First-principles data

| Crystal | Symmetry | Case | Method | Remark | Result | experiment |
|---|---|---|---|---|---|---|
| Sr2MgMoO6 | I4/m | - | r²SCAN | - | vibrational entropy (50 K) 16 J/(mol K); vibrational entropy (100 K) 59 J/(mol K); vibrational entropy (200 K) 145 J/(mol K); vibrational entropy (298 K) 216 J/(mol K); vibrational entropy (600 K) 368 J/(mol K); vibrational entropy (1000 K) 490 J/(mol K) | - |
| Ta5N6 | P63/mcm | - | r²SCAN | - | vibrational entropy (50 K) 15 J/(mol K); vibrational entropy (100 K) 58 J/(mol K); vibrational entropy (200 K) 142 J/(mol K); vibrational entropy (298 K) 213 J/(mol K); vibrational entropy (600 K) 375 J/(mol K); vibrational entropy (1000 K) 507 J/(mol K) | - |
| Mn₂Cr₃V | Cm, monoclinic | - | r²SCAN | - | energy above hull 71 meV/atom; cohesive energy 3.61 eV/atom; states at Fermi level 0.79 per eV per atom; unenhanced Sommerfeld coefficient 11.10 mJ/(mol K²); density 6.51 g/cm³ | - |
| RuTa₃ | P4/mmm, tetragonal | - | r²SCAN | - | energy above hull 0.0 meV/atom; cohesive energy 7.85 eV/atom; states at Fermi level 0.36 per eV per atom; unenhanced Sommerfeld coefficient 3.36 mJ/(mol K²); density 15.91 g/cm³; formation energy with spin-orbit coupling -0.323 eV/atom | - |
| CrMnY₂O₆ | P2₁/c, monoclinic | - | r²SCAN+U | - | vibrational entropy (50 K) 7 J/(mol K); vibrational entropy (100 K) 35 J/(mol K); vibrational entropy (200 K) 110 J/(mol K); vibrational entropy (298 K) 179 J/(mol K); vibrational entropy (600 K) 330 J/(mol K); vibrational entropy (1000 K) 452 J/(mol K) | - |
| Fe₂Y₂CP₂ | C2/m, monoclinic | - | r²SCAN | - | energy above hull 176 meV/atom; cohesive energy 5.46 eV/atom; states at Fermi level 0.49 per eV per atom; unenhanced Sommerfeld coefficient 8.12 mJ/(mol K²); density 5.62 g/cm³ | - |
| Al₃Co₂Y₃ | Pnma, orthorhombic | - | r²SCAN | - | energy above hull 53 meV/atom; cohesive energy 4.43 eV/atom; states at Fermi level 0.76 per eV per atom; unenhanced Sommerfeld coefficient 14.24 mJ/(mol K²); density 4.81 g/cm³ | - |
| IrZrGe | P6̄2m, hexagonal | - | r²SCAN | - | energy above hull 12 meV/atom; cohesive energy 6.52 eV/atom; states at Fermi level 0.58 per eV per atom; unenhanced Sommerfeld coefficient 4.08 mJ/(mol K²); density 11.82 g/cm³; formation energy with spin-orbit coupling -0.949 eV/atom | IrZrGe (Pnma): Sommerfeld coefficient 8.25 mJ/(mol K²) (from the heat capacity, on a polycrystal) |
| antimony triselenide (Sb2Se3) | P2₁/c, monoclinic | - | r²SCAN+rVV10 | - | isochoric heat capacity (50 K) 59.0 J/(mol K); isochoric heat capacity (100 K) 95.0 J/(mol K); isochoric heat capacity (200 K) 115.5 J/(mol K); isochoric heat capacity (298 K) 120.5 J/(mol K); isochoric heat capacity (600 K) 123.5 J/(mol K); isochoric heat capacity (1000 K) 124.5 J/(mol K) | Sb2Se3 (Pnma): heat capacity 127 J/(mol K) (298 K) |
| IrBa₃C₄ | C2/m, monoclinic | - | r²SCAN | - | energy above hull 0.0 meV/atom; cohesive energy 5.70 eV/atom; states at Fermi level 0.35 per eV per atom; unenhanced Sommerfeld coefficient 6.64 mJ/(mol K²); density 6.17 g/cm³; formation energy with spin-orbit coupling -0.228 eV/atom | - |
| FeSi | Pm-3m | - | PBEsol+DMFT | - | electronic heat capacity coefficient γ 1.784 mJ/(mol K²) | FeSi (cubic, P213): Sommerfeld coefficient 5.1 mJ/(mol K²) (linear term below 0.1 K, from defect-induced carriers) |
| cadmium telluride (CdTe) | P6₄22, hexagonal | - | r²SCAN+rVV10 | - | vibrational entropy (50 K) 22.4 J/(mol K); vibrational entropy (100 K) 47.0 J/(mol K); vibrational entropy (200 K) 78.2 J/(mol K); vibrational entropy (298 K) 97.4 J/(mol K); vibrational entropy (600 K) 132.0 J/(mol K); vibrational entropy (1000 K) 157.4 J/(mol K) | CdTe (F-43m): standard entropy 100 J/(mol K) (single crystal, 298 K) |
| Ag₂Ba₄N | P2₁/m, monoclinic | - | r²SCAN | - | energy above hull 69 meV/atom; cohesive energy 3.00 eV/atom; states at Fermi level 0.58 per eV per atom; unenhanced Sommerfeld coefficient 9.59 mJ/(mol K²); density 4.60 g/cm³ | - |
| AuMgBa | P6̄2m, hexagonal | - | r²SCAN | - | energy above hull 21 meV/atom; cohesive energy 2.95 eV/atom; states at Fermi level 0.78 per eV per atom; unenhanced Sommerfeld coefficient 5.55 mJ/(mol K²); density 6.71 g/cm³; formation energy with spin-orbit coupling -0.567 eV/atom | - |
| TlNbTi₂ | P4/mmm, tetragonal | - | PBEsol+DMFT at 600 K with a fixed double counting | - | magnetic ions' share of the states at the poorer edge of the gap by DMFT, taken as 0 if there is no gap or a wide band sets it 0.00 %; electronic heat capacity coefficient by DMFT 11.36 mJ/(mol K²) | - |
| InLaTe₂ | Amm2, orthorhombic | - | r²SCAN+rVV10 | - | vibrational entropy (50 K) 33.6 J/(mol K); vibrational entropy (100 K) 83.2 J/(mol K); vibrational entropy (200 K) 146.4 J/(mol K); vibrational entropy (298 K) 185.2 J/(mol K); vibrational entropy (600 K) 254.0 J/(mol K); vibrational entropy (1000 K) 304.8 J/(mol K) | - |
| Ba₄GeSb | Pnma, orthorhombic | - | r²SCAN | - | energy above hull 40 meV/atom; cohesive energy 3.27 eV/atom; states at Fermi level 0.13 per eV per atom; unenhanced Sommerfeld coefficient 1.80 mJ/(mol K²); density 4.99 g/cm³; formation energy with spin-orbit coupling -0.843 eV/atom | - |
| Rh₃Sc₂Y | P4/mmm, tetragonal | - | r²SCAN | - | energy above hull 25 meV/atom; cohesive energy 5.73 eV/atom; states at Fermi level 0.35 per eV per atom; unenhanced Sommerfeld coefficient 4.98 mJ/(mol K²); density 7.65 g/cm³ | - |
| PdZrSi | P6̄2m, hexagonal | - | PBEsol+DMFT | - | electronic heat capacity coefficient γ 2.115 mJ/(mol K²) | - |
| MnCuNaTe₃ | P2₁/m, monoclinic | - | r²SCAN+rVV10 | - | energy above hull 29 meV/atom; cohesive energy 3.20 eV/atom; states at Fermi level 0.35 per eV per atom; unenhanced Sommerfeld coefficient 4.92 mJ/(mol K²); density 5.77 g/cm³; formation energy with spin-orbit coupling -0.489 eV/atom | - |
| Ni3Si | Pm-3m | - | PBEsol+DMFT | - | electronic heat capacity coefficient γ 7.232 mJ/(mol K²) | - |
| Cd₂AgAsI₂ | I4̄m2, tetragonal | temperature: 600 | PET-MAD, anharmonic (SCPH), on a structure that the potential relaxed and DFT didn't | - | vibrational free energy at 600 K by SCPH in a learned potential -263.3 meV per atom; vibrational entropy at 600 K by SCPH in a learned potential 403.8 J/(mol K); temperature from which it is stable by SCPH in a learned potential 0.0 K; anharmonicity σ, without zero-point motion, at 600 K by SCPH in a learned potential 0.47 | - |
| Ni4As3Se5 | R3 | - | r²SCAN | - | energy above hull 21 meV/atom; cohesive energy 3.62 eV/atom; states at Fermi level 0.40 per eV per atom; unenhanced Sommerfeld coefficient 11.4 mJ/(mol K²); density 6.96 g/cm³ | - |
| PtLa₂Te | R3m, rhombohedral | - | r²SCAN+rVV10 | - | energy above hull 75 meV/atom; cohesive energy 5.74 eV/atom; states at Fermi level 0.29 per eV per atom; unenhanced Sommerfeld coefficient 2.72 mJ/(mol K²); density 8.00 g/cm³; formation energy with spin-orbit coupling -1.445 eV/atom | - |
| FeMn₂Se₄ | C2/m, monoclinic | - | r²SCAN | - | energy above hull 36 meV/atom; cohesive energy 3.70 eV/atom; states at Fermi level 0.29 per eV per atom; unenhanced Sommerfeld coefficient 4.83 mJ/(mol K²); density 5.74 g/cm³ | - |
| NiVBaP₂ | I4̄m2, tetragonal | - | PBEsol+DMFT | - | electronic heat capacity coefficient γ 30.815 mJ/(mol K²) | - |
| NbTa | Cmmm, orthorhombic | - | r²SCAN | - | lowest optical phonon at the zone centre (negative if imaginary) 115.0 cm⁻¹; mean linear thermal expansion coefficient at 300 K 7.202 10⁻⁶/K; mean Grüneisen parameter at 300 K 1.773; heat capacity at constant pressure at 300 K 50.54 J/(mol K); entropy at 298.15 K 77.78 J/(mol K) | - |
| Pt₄Ir | R3̄m, rhombohedral | - | r²SCAN | - | energy above hull 32 meV/atom; cohesive energy 5.94 eV/atom; states at Fermi level 1.58 per eV per atom; unenhanced Sommerfeld coefficient 18.60 mJ/(mol K²); density 21.43 g/cm³; formation energy with spin-orbit coupling 0.033 eV/atom | - |
| Zr5CoSb3 | P63/mcm | - | r²SCAN | - | energy above hull 17 meV/atom; cohesive energy 5.27 eV/atom; states at Fermi level 0.53 per eV per atom; unenhanced Sommerfeld coefficient 11.34 mJ/(mol K²); density 7.85 g/cm³; formation energy with spin-orbit coupling -0.734 eV/atom | - |
| (101) BiCu₃Ba₂O₆ surface | P4/mmm, tetragonal | t_film = 3.7 Å | PBEsol+DMFT | doubtful: the run may have ended in a false, metastable or unconverged electronic or spin state | electronic heat capacity coefficient γ 68.48 mJ/(mol K²) | - |
| Ga₄AuPd₃Sr₂ | P4̄m2, tetragonal | - | r²SCAN | - | energy above hull 32 meV/atom; cohesive energy 3.78 eV/atom; states at Fermi level 0.48 per eV per atom; unenhanced Sommerfeld coefficient 11.2 mJ/(mol K²); density 7.93 g/cm³; formation energy with spin-orbit coupling -0.716 eV/atom | - |
| MnAu4Ga | P-1 | - | r²SCAN | - | energy above hull 53 meV/atom; cohesive energy 3.47 eV/atom; states at Fermi level 0.30 per eV per atom; unenhanced Sommerfeld coefficient 4.26 mJ/(mol K²); density 14.85 g/cm³; formation energy with spin-orbit coupling -0.189 eV/atom | - |